Simulation summary

crystal  space group  system  measured  theory  volume [Å3/atom]
In₃Sn  #71  -  -  r²SCAN  26.8
MoCl₆  #162  -  -  rVV10  24.6
Ta2VO7  C2/c  -  -  r2SCAN+U+rVV10  11.1
HoB₁₂  #225  -  -  r²SCAN  8.0
Li₄NbO₅  #1  -  -  r²SCAN  9.4
BiBr₃  #14  uniaxially strained by +1% along [010]  unstrained BiBr3 (C2/m): volume = 36.37 Å³/atom (diffraction)  r2SCAN+D3(BJ)  35.9
CoPt3Ni4  Imm2  -  -  r²SCAN  12.6
SrPdCl6  R-3  -  -  r²SCAN  25.9
YbBi₂O₄  #11  -  -  r2SCAN+rVV10  16.2
Ni₃Zn₂Al₂  #166  -  -  r²SCAN  12.8
Fe₃Al₂Sn  #164  -  -  GGA-PBEsol  12.5
Sr₈Fe₃N₈  #12  -  volume = 18.96 Å³/atom (295 K, diffraction)  r²SCAN  18.8
Cd2STe  Pmn21  at 1.5 GPa  -  LDA  27.5
BaSe2F10  C2/c  -  -  r2SCAN+rVV10  13.9
Ti₃Ru₃BP₂  #189  -  -  PET-OMat-S (machine-learned potential)  13.0
CaLaZnAl  #216  -  -  r²SCAN  26.4
Pd₂AuZn₃  #123  -  -  GGA-PBEsol  14.3
Cs₂GeTe₄  #62  -  -  HSE06+D3  37.1
Y₂MgRu₃  #194  -  -  r²SCAN  18.7
rhombohedral LaAlO₃  -  biaxial ε_∥ = +2%, (10-10) plane  unstrained LaAlO3 (R-3c): volume = 10.85 Å³/atom (diffraction)  r²SCAN  11.2
Rb2Cu3ZnF12  R-3m  -  -  r²SCAN  14.5
Nb₃FeCu  #69  -  -  SevenNet-l3i5 (machine-learned potential)  16.0
Al2PNbO8  Cmmm  -  -  r2SCAN+D3(BJ)  9.0
HfTi₃Ir₄GeSb₃  #115  -  -  r²SCAN  19.2
C₁₁H₁₄ClN₃O  #4  -  -  r2SCAN+rVV10  9.0
ZrTaRu₂  #123  uniaxially strained by +1.2% along [100]  -  GGA-PBEsol  16.2
CsRbCaI₄  #107  -  -  LDA  45.0
BaSrCuO2Se  I4/mmm  +0.5% biaxial strain in the (001) plane  -  GGA-PBEsol  18.6
HgIn₂Te₂  #11  -  -  r²SCAN  31.0
Hf₂ZnGa₅  #65  -  -  GGA-PBEsol  16.5
ordered PbSnSe₀.₅S₀.₅Te  #6  -  -  LDA  28.1
Ag5BiF8  I-4  -  -  r²SCAN  14.0